Tables give the first ionization energy of Ir as 8.97 eV.

What is the first ionization energy of Pt? It is 8.96 eV.

Au's first ionization energy is 9.23 eV.

Hg's first ionization energy is 10.44 eV.